CrB-type YSi (Cmcm), at 300 K by r²SCAN (remark: metallic, and in good metals electrons carry most of the heat; the lattice part leaves out scattering by electrons, so may be too high) → electronic heat conductivity λe at 300 K by the Wiedemann–Franz–Lorenz law 31 W m⁻¹ K⁻¹, lattice thermal conductivity κL in the a direction 22 W m⁻¹ K⁻¹, lattice thermal conductivity κl in the b direction 16 W m⁻¹ K⁻¹, lattice thermal conductivity κl in the c direction 21 W m⁻¹ K⁻¹
YAuAl3 (I4mm) by r²SCAN (remark: metallic, and in good metals electrons carry most of the heat) → electronic heat conductivity λe at 300 K by the Wiedemann–Franz–Lorenz law 42 W m⁻¹ K⁻¹, B/G 2.24, speed of longitudinal sound waves 5.01 km/s, speed of sound (transverse waves) 2.65 km/s, average acoustic velocity 2.96 km/s, T_Debye 328 K, κ_min 0.79 W m⁻¹ K⁻¹
Ta2C (P-31m) by r²SCAN (remark: metallic, and in good metals electrons carry most of the heat) → electronic heat conductivity λe at 300 K by the Wiedemann–Franz–Lorenz law 24 W m⁻¹ K⁻¹, B/G 1.89, speed of longitudinal sound waves 5.67 km/s, speed of sound (transverse waves) 3.15 km/s, average acoustic velocity 3.51 km/s, T_Debye 436 K, κ_min 1.2 W m⁻¹ K⁻¹
BaSrPtSi (R3m) by r2SCAN+rVV10 (remark: metallic, and in good metals electrons carry most of the heat) → κe at 300 K (Wiedemann–Franz, r2SCAN) 9.7 W m⁻¹ K⁻¹, B/G 2.70, speed of longitudinal sound waves 2.44 km/s, speed of sound (transverse waves) 1.22 km/s, average acoustic velocity 1.36 km/s, T_Debye 125 K, κ_min 0.26 W m⁻¹ K⁻¹
CaAg2Ge2 (I4/mmm) by r²SCAN (remark: metallic, and in good metals electrons carry most of the heat) → electronic heat conductivity λe at 300 K by the Wiedemann–Franz–Lorenz law 63 W m⁻¹ K⁻¹, B/G 2.27, speed of longitudinal sound waves 4.24 km/s, speed of sound (transverse waves) 2.23 km/s, average acoustic velocity 2.50 km/s, T_Debye 272 K, κ_min 0.65 W m⁻¹ K⁻¹
Nd4MgIr (F-43m) by r²SCAN (remark: metallic, and in good metals electrons carry most of the heat) → electronic heat conductivity λe at 300 K by the Wiedemann–Franz–Lorenz law 3.8 W m⁻¹ K⁻¹, B/G 2.27, speed of longitudinal sound waves 3.37 km/s, speed of sound (transverse waves) 1.78 km/s, average acoustic velocity 1.99 km/s, T_Debye 191 K, κ_min 0.40 W m⁻¹ K⁻¹
La3Sb2Se (P-3m1) by r2SCAN+rVV10 (remark: metallic, and in good metals electrons carry most of the heat) → κe at 300 K (Wiedemann–Franz, r2SCAN) 21 W m⁻¹ K⁻¹, B/G 1.77, speed of longitudinal sound waves 4.17 km/s, speed of sound (transverse waves) 2.37 km/s, average acoustic velocity 2.63 km/s, T_Debye 245 K, κ_min 0.49 W m⁻¹ K⁻¹
pyrite-type PdSe2, at 300 K by r²SCAN (remark: metallic, and in good metals electrons carry most of the heat; the lattice part leaves out scattering by electrons, so may be too high) → electronic heat conductivity λe at 300 K by the Wiedemann–Franz–Lorenz law 10 W m⁻¹ K⁻¹, lattice component of thermal conductivity (κl) 2.5 W m⁻¹ K⁻¹, lattice thermal conductivity κl in the absence of isotopic disorder 2.6 W m⁻¹ K⁻¹, phonon thermal conductivity for a grain size of 100 nm 2.2 W m⁻¹ K⁻¹, phononic thermal diffusivity 1.3 mm²/s, volumetric specific heat at constant volume 1.97 MJ/(m³ K), heat-capacity-weighted anharmonic linewidth (% of frequency) 2.3 [experiment: PdSe2 (Pbca): thermal conductivity = 9.4 W/(m K) (nanostructure, 9.6 nm, in the basal plane, 295 K, suspended thermal bridge)]